Task: estimate the r2SCAN result for Ca7CuPt2O12 (C2, #5).
Answer: magnetisation 0.042 T

Q: What does r2SCAN give for La2Pt3AgAl4 (P-4m2)?
A: The nearest neighbours (Pt–Al) is 2.50 Å, the nearest neighbours (Ag–Al) is 2.57 Å and the nearest neighbours (La–Pt) is 3.32 Å.

Experiment gives FeTe (P63/mmc) a volume of 17.67 Å³/atom (diffraction).
Q: What does r2SCAN+rVV10 give for FeTe (Cmme, #67)?
A: The volume is 25.1 Å³ per atom.

Task: estimate the r2SCAN+rVV10 with HSE06 band edges result for tetragonal PdS (001)/tetragonal HgCdTe2 (001) [zincblende (100)].
Answer: valence offset (film less substrate) -0.29 eV and conduction offset (film less substrate) 0.16 eV